Simulation summary

r2SCAN meta-GGA gives rhombohedral AgPtPd<sub>2</sub> (R-3m, rhombohedral) a mean Bader atomic volume of palladium of 15.2 Å^3, a mean Bader atomic volume of platinum of 16.3 Å^3 and a mean Bader atomic volume of silver of 15.3 Å^3.
r2SCAN meta-GGA predicts that tetragonal Sn<sub>3</sub>Pd<sub>4</sub>Ca<sub>2</sub>As (P-4m2, tetragonal) has an unscreened free-carrier plasma energy ħω_p of 4.68 eV, a smallest principal Drude plasma energy ħω_p of 2.87 eV, a ħω of the lowest plasmon of 11.72 eV, a plasmonic quality factor −ε<sub>1</sub>/ε<sub>2</sub> at 633 nm of 1.0, a solar absorptance of an opaque sample of 33 % and a visible light transmission (VLT) through a 10 nm film of 47 %.
HSE06 hybrid DFT predicts that VH4O2Cl2 (C2/m) (remark: not the ground state) has a V/N of 14 Å³/atom.
DFT-LDA gives Ag2HgSnSe3Te (Cm) a calculated energy band gap of 0.0 eV.
r2SCAN+U predicts that Sr2YCu2CoO7 (Ima2) has a V/N of 13 Å³/atom. In experiments on it, the volume is 12.93 Å³/atom (diffraction).
r2SCAN+rVV10 gives ZrTa2Se6 (C2/m) a worst-axis resistivity scaling figure of merit ρ<sub>0</sub> × λ of 149 ×10⁻¹⁶ Ω m².
PET-OMat-S (machine-learned potential) predicts that CaMnCr4Se8 (F-43m) (-1% uniaxial strain along [111]) has a lowest zone-center optical phonon frequency (negative if imaginary) of 74.16 cm^-1.
r2SCAN with HSE06 band edges gives a Cr substitutional on Tb in α-Tb<sub>2</sub>S<sub>3</sub> (4c site at fractional coordinates (0.19, 0.25, 0.5), growth optimized for forming this defect) a formation energy at the VBM for charge state +2 of 0.92 eV.
r2SCAN+rVV10 gives a Ni<sub>2</sub>Si (100)/ScN (100) junction (remark: this method failed a lab check: work of separation) a work of separation of 2.70 J/m2.
SCAN predicts that monoclinic Al<sub>4</sub>N<sub>3</sub>P (Cm, monoclinic) (remark: doubtful: it includes the strain energy of another functional's geometry) has a formation enthalpy of -1.2 eV per atom.
r2SCAN meta-GGA predicts that TmCo2Ga3 (Cmcm) has a middle principal plasma frequency normalised by the highest of 0.93, an integrated solar absorptance A<sub>sol</sub> of an optically flat surface of 46 %, a T<sub>vis</sub> (daylight, 10 nm thick film) of 32 %, a plasmonic quality factor −ε<sub>1</sub>/ε<sub>2</sub> at 633 nm of 0.02, a spectral reflectance at 633 nm of 49 % and an absolute reflectance anisotropy between polarizations at 633 nm of 19 points.
r2SCAN meta-GGA predicts that monoclinic YP<sub>3</sub>O<sub>9</sub> (Cc, monoclinic) has a ν of the strongest IR band of 1082 cm^-1, an integrated molar absorption coefficient of the strongest IR band of 1503 km/mol, a sum of IR intensities of 11058 km/mol and a max. polar LO freq. of 1327 cm^-1.
r2SCAN+rVV10 with HSE06 band edges gives a N substitutional on Se in β-GaSe (P6<sub>3</sub>/mmc, hexagonal) (at the defect's most favorable μ limit) a formation energy at the VBM for charge state +1 of 2.97 eV, a formation energy at the VBM for charge state 0 of 2.21 eV and a formation energy at the VBM for charge state -1 of 2.43 eV.
r2SCAN meta-GGA gives monoclinic BaLiBS<sub>3</sub> (P2<sub>1</sub>/c, monoclinic) a single-axis rms displacement u<sub>rms</sub> (Li, 0 K) of 0.101 Å, a single-axis rms displacement u<sub>rms</sub> (Ba, 0 K) of 0.043 Å, a single-axis rms displacement u<sub>rms</sub> (B, 0 K) of 0.062 Å and a single-axis rms displacement u<sub>rms</sub> (S, 0 K) of 0.059 Å.
r2SCAN with HSE06 band edges predicts that a Pt-on-Mg antisite in monoclinic Pt<sub>3</sub>Mg<sub>2</sub>O<sub>8</sub> (C2/m, monoclinic) has a (2-/3-) triple acceptor level above the valence band of 2.78 eV and a (2-/3-) triple acceptor level below the conduction band of 0.26 eV.
r2SCAN meta-GGA gives tetragonal Ni<sub>2</sub>TbP<sub>2</sub> (I4/mmm, tetragonal) an elastic stiffness constant C<sub>11</sub> of 287 GPa, an elastic stiffness constant C<sub>12</sub> of 73.5 GPa, an elastic stiffness constant C<sub>13</sub> of 111 GPa, an elastic stiffness constant C<sub>33</sub> of 255 GPa, an elastic stiffness constant C<sub>44</sub> of 116 GPa and an elastic stiffness constant C<sub>66</sub> of 68.0 GPa.
HSE06 + SOC predicts that electrons in Na3GaF6 (P21/c) has a S (300 K, doping 1e+18 cm⁻³) of -420 μV K⁻¹, a S (300 K, doping 1e+19 cm⁻³) of -228 μV K⁻¹ and a S (300 K, doping 1e+20 cm⁻³) of -76 μV K⁻¹.
r2SCAN meta-GGA gives BiCu7O12 (Im-3) a bulk elastic modulus of 205 GPa.
r2SCAN meta-GGA predicts that tetragonal Cu<sub>3</sub>YBa<sub>2</sub>O<sub>6</sub> (P4/mmm, tetragonal) has a mean phonon frequency ⟨ω⟩ for Ba atoms of 101 cm^-1, a mean phonon frequency ⟨ω⟩ for Y atoms of 171 cm^-1, a mean phonon frequency ⟨ω⟩ for Cu atoms of 204 cm^-1 and a mean phonon frequency ⟨ω⟩ for O atoms of 365 cm^-1.
HSE06 hybrid DFT predicts that monoclinic NiMg<sub>5</sub>O<sub>6</sub> (C2/m, monoclinic) has a magnitude of the largest Ni magnetic moment within atomic spheres of 1.71 μB.
r2SCAN+rVV10 gives Sr4Pd (I4/mmm) a main component V<sub>zz</sub> of the EFG tensor at Pd of 1.23 ×10²¹ V/m², a η<sub>Q</sub>(Pd) of 0.00, a Pd quadrupolar coupling constant C<sub>Q</sub> (absolute value) of 19.6 MHz and a maximum palladium nuclear quadrupole resonance (NQR) frequency of 5.89 MHz.
r2SCAN+rVV10 predicts that grumiplucite (HgBi<sub>2</sub>S<sub>4</sub>) (C2/m, monoclinic) (T/K = 300) has a cubic anharmonicity of the forces at classical thermal amplitudes as a percentage of the harmonic term of 19, a percentage contribution of four-phonon processes to the scattering of heat-carrying phonons of 13 and a 100 × κ<sub>C</sub>/(κ<sub>P</sub> + κ<sub>C</sub>) of 12.
r2SCAN+rVV10 gives orthorhombic MgSb<sub>2</sub>S<sub>4</sub> (Pbam, orthorhombic) a formation enthalpy of -0.7 eV per atom.
HSE06 hybrid DFT gives triclinic C<sub>15</sub>H<sub>14</sub>N<sub>4</sub>O<sub>5</sub> (P-1, triclinic) a calculated energy band gap of 3.4 eV.
r2SCAN meta-GGA gives CaRuGe (P4/nmm) a bulk elastic modulus of 71 GPa.
SevenNet-0+D3(BJ) (machine-learned potential) gives Ba2CaSe2F2 (P-4m2) a Hill-averaged shear modulus G<sub>H</sub> of 19.51 GPa, a VRH Young's modulus of 50.68 GPa, an elastic modulus C<sub>11</sub> of 78.37 GPa, an elastic modulus C<sub>12</sub> of 20.87 GPa, an elastic modulus C<sub>13</sub> of 29.86 GPa and an elastic modulus C<sub>33</sub> of 61.18 GPa.
r2SCAN meta-GGA gives delafossite InCuO<sub>2</sub> a temperature coefficient of the valence band edge at 300 K (fixed lattice) of 0.11 meV/K, a ZPR_v at fixed lattice constants of 117 meV and a VB edge energy shift ΔE<sub>v</sub> at 300 K excluding lattice expansion of 139 meV.
r2SCAN meta-GGA gives hexagonal CaKP<sub>3</sub>O<sub>9</sub> (P-6c2, hexagonal) a maximum thickness-shear-mode (TSM) coupling coefficient k² of 0.6 %, a max. e31,f (clamped film) of 0.12 C/m2 and a maximum piezoelectric energy-harvesting figure of merit (FOM) of 0.3 GPa.
PBE0 predicts that anatase TiO2 (I41/amd) has a lattice parameter a of 3.760 Å and a unit cell dimension c of 9.582 Å. Experimentally, it has a = 3.784, c = 9.507 Å (anatase).
r2SCAN meta-GGA gives Pd2Ge (P4/nmm) a minimum Pd–Ge interatomic distance of 2.41 Å.
r2SCAN meta-GGA predicts that PtCu4Zn5 (P4/mmm) has a worst-axis resistivity scaling figure of merit ρ<sub>0</sub> × λ of 11.5 ×10⁻¹⁶ Ω m².
r2SCAN meta-GGA gives Mg3PN (Pnma) a main component V<sub>zz</sub> of the EFG tensor at P of -0.37 ×10²¹ V/m², a η<sub>Q</sub>(P) of 0.89, a main component V<sub>zz</sub> of the EFG tensor at N of -0.59 ×10²¹ V/m², a η<sub>Q</sub>(N) of 0.51, a N quadrupolar coupling constant C<sub>Q</sub> (absolute value) of 0.291 MHz and a maximum nitrogen nuclear quadrupole resonance (NQR) frequency of 0.256 MHz.